DFT results

Ti5TaRh2 (I4/mmm) by r²SCAN -> volume per atom 15.8 Å^3/atom
Pb2AlTaO6 (Fm-3m) by HSE06+BSE -> n_BSE(589 nm) 2.705
MgAl₂Si₂(101̄0) surface (No. 164), terminated by a half-occupied layer of Mg, with AlSi beneath by r²SCAN -> scalar surface stress ½ Tr f (positive if tensile) -0.2 N/m
Ta₂Ni₃Ir (No. 166), lattice fixed to that of Ta₂CoNi₃ by LDA -> density of states within about 0.2 eV of the Fermi energy 1.041 states/eV per atom
Tb₄FeGa₁₂(111) surface (No. 229), Fe-terminated, with 3 Ga beneath by r²SCAN -> work function Φ 4.09 eV
BaZrO₃ (barium zirconate) (No. 167), substitutional Dy impurity at the Ba site by HSE06 (remark: further charges may be stable; 4f levels left out) -> (+/0) level relative to the valence band maximum 4.70 eV, (+/0) level's depth below the conduction band minimum 0.00 eV
TiIr (P4/mmm) by AM05 -> volume per atom 14.5 Å^3/atom [experimental value: volume 15.21 Å³/atom (diffraction)]
Fe₄Ni₃ (No. 191) by r²SCAN -> imaginary dielectric function ε2 (interband only) at 0.5 eV 53, imaginary dielectric function ε2 (interband only) at 0.75 eV 33, imaginary dielectric function ε2 (interband only) at 1 eV 29, imaginary dielectric function ε2 (interband only) at 1.25 eV 26, imaginary dielectric function ε2 (interband only) at 1.5 eV 31, imaginary dielectric function ε2 (interband only) at 2 eV 23
BaNiSn (No. 14) by r²SCAN -> dNN(Ni–Sn) 2.52 Å, dNN(Ba–Ni) 2.97 Å
Hg2GeO4 (Fddd), interstitial O, in equilibrium with the phases into which the crystal would decompose by r²SCAN+rVV10 with HSE06 band edges (remark: further charges may be stable) -> E_f(q = +2, EF = E_VBM) 1.42 eV, E_f(q = +1, EF = E_VBM) 1.78 eV, E_f(q = 0, EF = E_VBM) 2.62 eV, E_f(q = -1, EF = E_VBM) 4.54 eV, E_f(q = -2, EF = E_VBM) 6.32 eV
K2UBr2Cl4 (C2/m) by r²SCAN+U -> energy separation between the spin-up and spin-down valence band maxima 1.12 eV, energy separation between the spin-up and spin-down conduction band minima 0.99 eV
GaAlO₃(0001) surface (No. 155), Al-terminated, with 3 O beneath, from the bulk band edges by HSE06 -> E_vac − E_VBM 7.39 eV
C₁₆H₈O₃ (No. 2) by HSE06 -> calculated band gap 2.75 eV
Ti6CoAs2 (P-62m) by r²SCAN -> volume per atom 15.5 Å^3/atom
NpIn₃ (No. 221) by SevenNet-l3i5 (machine-learned potential) -> bulk modulus 53 GPa
K₂PaTaO₆ (No. 99) by r²SCAN -> hole effective mass mh* in the (001) plane 1.8 m_e
MgTaN2 (I41/amd), (101) surface, 11.5 Å film by PBEsol -> work function Φ 2.95 eV
HfZr₂S₂Te₂Se₂ (No. 8) by rVV10 -> formation energy from the elements -1.26 eV atom⁻¹
SrSnSe₂ (No. 12) by r²SCAN+rVV10 -> formation energy from the elements -1.38 eV atom⁻¹
W₂IrNi (No. 25), uniaxially strained by +3% along [100], zero transverse strain by r²SCAN -> lowest zone-centre optic mode frequency (negative when imaginary) 87.67 1/cm
LaMg3Pd2 (P6/mmm) by r²SCAN -> imaginary dielectric function ε2 (interband only) at 0.5 eV 91, imaginary dielectric function ε2 (interband only) at 0.75 eV 51, imaginary dielectric function ε2 (interband only) at 1 eV 35, imaginary dielectric function ε2 (interband only) at 1.25 eV 28, imaginary dielectric function ε2 (interband only) at 1.5 eV 18, imaginary dielectric function ε2 (interband only) at 2 eV 8.6
CaY3O2N2 (P4/mmm) by r²SCAN -> spectral width of the transparent region above the lowest plasmon frequency 1.00 eV, spectral width of the hyperbolic region 0.00 eV, C* (CIE L*C*h) 49, L* 32, color coordinate a* 49, b* value -8
Ba2SnSbSe5 (Cmc21) by r²SCAN+rVV10 -> ⟨q_Bader⟩(Ba) 1.47 e, ⟨q_Bader⟩(Sn) 1.05 e, ⟨q_Bader⟩(Sb) 0.93 e, ⟨q_Bader⟩(Se) -0.99 e
RuPt₂Al₄ (No. 166), substitutional Co impurity at the Pt site, sublattice concentration 1/8 by r²SCAN (remark: doubtful) -> energy of substitution 2.19 eV
NaMgHg₂F₈ (No. 12) by r²SCAN -> formation energy from the elements -2.25 eV atom⁻¹
LaPt2GaGe (I4mm) by r²SCAN -> c-axis resistivity–mean free path product 12.18 10⁻¹⁶ Ω m²
NH₃SO₃ (No. 61) by r²SCAN+rVV10 -> energy separation between the two highest valence bands 0.00 eV
HfPd7As2 (I4/mmm) by r²SCAN -> imaginary dielectric function ε2 (interband only) at 3 eV 11, imaginary dielectric function ε2 (interband only) at 5 eV 8.3
NdTa7O19 (P-6c2), at 300 K by r²SCAN -> intragranular κ_lat along the a axis (grain size 100 nm) 1.4 W m⁻¹ K⁻¹, lattice thermal conductivity along the b axis within a single 100 nm grain 1.4 W m⁻¹ K⁻¹, lattice thermal conductivity along the c axis within a single 100 nm grain 2.1 W m⁻¹ K⁻¹
CaCo2PtSi2 (Imma) by r²SCAN -> electric field gradient Vzz at Ca 2.02 ×10²¹ V/m², ηQ(Ca) 0.26, magnitude of e²qQ/h at the Ca site 1.99 MHz, highest NQR transition frequency for Ca 0.423 MHz, electric field gradient Vzz at Co 3.84 ×10²¹ V/m², ηQ(Co) 0.23
hexagonal tungsten carbide, dilute Ni impurity by r²SCAN (remark: it replaces W) -> dissolution enthalpy under solute-saturated conditions 3.17 eV, change in volume on solute incorporation -2.3 Å³ per solute atom
Cs2UNp2Te6 (C2/m) by r²SCAN+rVV10 -> calculated Eg (with SOC) 0.00 eV